Computed values

DFT-HSE06 gives CsHO (No. 36) (-3% equibiaxial strain in (001)) an average volume per atom of 18.7 Å³/atom.
DFT-HSE06 gives Ga11O15N (No. 1) an average volume per atom of 10.3 Å³/atom.
Experimentally, C4H8N10O8 (P-1) has a volume of 9.79 Å³/atom (296 K, diffraction). DFT (LDA) predicts that C4H8N10O8 (P-1) has an average volume per atom of 8.7 Å³/atom.
DFT-r2SCAN predicts that Y2MgAu3 (No. 164) has an average volume per atom of 21.5 Å³/atom.
DFT-r2SCAN gives HfZr2Mg3 (No. 139) an average volume per atom of 21.5 Å³/atom.
DFT-r2SCAN gives RuPdAs (No. 129) an average volume per atom of 15.7 Å³/atom.
DFT-r2SCAN predicts that Sr3Ag7Zn2 (No. 166) has an average volume per atom of 22.1 Å³/atom.
DFT-HSE06 predicts that Ti3MoCo2Si3 (No. 38) (+1% equibiaxial strain in (001)) has an average volume per atom of 13.5 Å³/atom.
DFT-PBEsol predicts that Co3CuAl2 (No. 8) has an average volume per atom of 11.5 Å³/atom.
PBE0 predicts that NaScTi2O6 (No. 11) has an average volume per atom of 13.3 Å³/atom.
DFT-r2SCAN gives Cu2MoO5 (No. 12) an average volume per atom of 13.3 Å³/atom.
LDA+U gives AmI3 (P63/m) an average volume per atom of 34.9 Å³/atom.